First-principles data

formula, space group, case, theory, remark, result, observed
La2C2N4BrCl, P-1, "superlattice, 2/2 stacking", r²SCAN, doubtful, hole mass (harmonic mean over directions) 5.450 m_e, -
Cs2Ni4Se3S, Amm2, -, r²SCAN, -, lowest optical phonon at the zone centre (negative if imaginary) 22.00 cm⁻¹, -
amorphous Hf66Si25Al9 oxide, -, -, r²SCAN+rVV10, a learned potential made the glass, harmonic heat capacity (100 K) 0.132 J/(g K); harmonic heat capacity (150 K) 0.199 J/(g K); harmonic heat capacity (200 K) 0.253 J/(g K); harmonic heat capacity (250 K) 0.295 J/(g K); harmonic heat capacity (300 K) 0.328 J/(g K); harmonic heat capacity (400 K) 0.373 J/(g K), -
YC2, P6/mmm, -, HSE06, -, volume 10 Å³/atom, YC2 (I4/mmm): volume = 13.95 Å³/atom (diffraction)
Y15TaIr12Au4, I4mm, -, MS-PBEl, -, density of states within about 0.4 eV of the Fermi level 0.539 states/eV per atom, -
NbW4, C2/m, "(110) surface, 8.5 Å film", optB88-vdW, doubtful: it includes the strain energy of another functional's geometry, surface energy 3.6 J/m2, -
Mg2CdGeS4, Cm, under biaxial strain of +3% in the (001) plane, r²SCAN+rVV10, -, lattice constant a 5.476 Å; lattice constant b 5.463 Å; lattice constant c 10.52 Å; density 3.821 g/cm³; mean distance to the nearest neighbour 2.524 Å; longest distance from Ge to its first shell of neighbours 3.023 Å, -
Ta2PdSi2, Immm, -, HSE03, without LO-TO splitting, top optical phonon 503 cm-1, -
Y2Ir2Al, C2/c, -, r²SCAN, -, width of hyperbolic range 0.00 eV; mean interband ε2 from 800 to 2500 nm 37, -
hexagonal dysprosium trihydroxide, P6_3/m, electron transport, HSE06, -, Seebeck coefficient at 900 K (doping 1e+18 per cm³) -564 μV/K; Seebeck coefficient at 900 K (doping 1e+19 per cm³) -367 μV/K; Seebeck coefficient at 900 K (doping 1e+20 per cm³) -181 μV/K; Seebeck coefficient at 900 K (doping 1e+21 per cm³) -52 μV/K, -
Ta2NbN3, P-62c, -, PET-OMat-S (machine-learned potential), -, lowest optical phonon at the zone centre (negative if imaginary) 155.8 cm⁻¹, -
Ga2Sn2S5, Pna2_1, -, r²SCAN, -, computed band gap 2.0 eV, Ga2Sn2S5 (orthorhombic): band gap = 2.02 eV
Cs4NaPu3Br12, C2/m, -, r²SCAN+U, -, computed band gap with spin-orbit coupling 0.00 eV, -
MoNi20Zn2B6 (011) surface, Imm2, -, RPBE, -, adsorption energy of H by RPBE -0.52 eV; adsorption energy of OH by RPBE -0.35 eV; adsorption energy of H less that of OH by RPBE -0.17 eV, -
Li4Ca(BO3)2, Pnnm, Si on B's site, HSE06, -, transition level above valence band (+1/0) 3.57 eV; transition level below conduction band (+1/0) 3.11 eV; transition level above valence band (0/-1) 4.25 eV; transition level below conduction band (0/-1) 2.43 eV, -
MnSnO3, R3c, at 600 K, r²SCAN+U, -, median free path (heat carriers) 34 nm; median speed (heat carriers) 3.4 km/s; median lifetime (heat carriers) 8.0 ps, -